DFT results

| formula | symmetry | case | theory | remark | result | experimental value |
|---|---|---|---|---|---|---|
| Ca2Ir2In3Ga | Cm | - | r²SCAN | - | Drude plasma frequency 4.34 eV; Fermi-surface rms average of v$_{F}$ 5.71 ×10⁵ m/s; product of resistivity and mean free path 15.7 ×10⁻¹⁶ Ω m²; lowest Drude plasma frequency 2.87 eV; largest principal plasma frequency 5.05 eV; product of bulk resistivity and mean free path (ρ$_{0λ}$) along the optimal axis 11.2 ×10⁻¹⁶ Ω m² | - |
| AgAlP$_{2}$S$_{6}$ | Fdd2 | - | r²SCAN | - | refractive index for polarisation parallel to the a-axis 2.106; refractive index for light polarized along the b axis 2.239; refractive index n$_{c}$ (E ∥ c) 2.429 | - |
| ThHTeI | R3m | at T = 600 K | r2SCAN+rVV10 | - | lattice thermal conductivity κ$_{L}$ in the a direction 4.3 W/(m·K); lattice thermal conductivity along [010] 4.3 W/(m·K); lattice thermal conductivity along the c axis 0.74 W/(m·K) | - |
| La5ON4 | Immm | - | r²SCAN | - | O-site V$_{zz}$ -0.37 ×10²¹ V/m²; η$_{Q}$(O) 0.55; magnitude of C$_{Q}$(O) 0.231 MHz; highest nuclear quadrupole resonance frequency of oxygen 0.066 MHz | - |
| glassy 77.5HfO$_{2}$-15.6Ga$_{2}$O$_{3}$-6.9ZrO$_{2}$ (mol%) | - | - | r2SCAN+rVV10 | a learned potential made the glass; this method failed its lab check; its conductivities tend to be low | k$_{AF}$ (T = 300 K) 0.832 W/(m·K); heat diffusivity at 300 K 0.327 mm²/s | - |
| Li$_{2}$WF$_{6}$ | P4$_{2}$/mnm | - | r2SCAN+U | - | CBM effective mass 22.00 m₀ | - |
| CdFeSnO4 | Imma | - | r2SCAN+U | - | mean Cd Bader volume 17.4 Å³; mean Fe Bader volume 10.0 Å³; mean Sn Bader volume 10.1 Å³; mean O Bader volume 13.5 Å³ | - |
| rutile SnO2 | P42/mnm | - | optB88-vdW | - | modulus of elasticity in shear (isotropic) 85.1 GPa; Young's modulus (isotropic average) 221 GPa; isotropic Poisson's ratio 0.297; C$_{11}$ 219 GPa; C$_{12}$ 156 GPa; C$_{13}$ 132 GPa | shear modulus 101.7 GPa, Young's modulus 263 GPa (298 K), Poisson's ratio 0.29 (single crystal, Voigt-Reuss-Hill average of ultrasonic elastic constants), C11 261.7 GPa (single crystal), C12 177 GPa (single crystal, ultrasonic pulse superposition), C13 156 GPa (single crystal, ultrasonic pulse superposition) |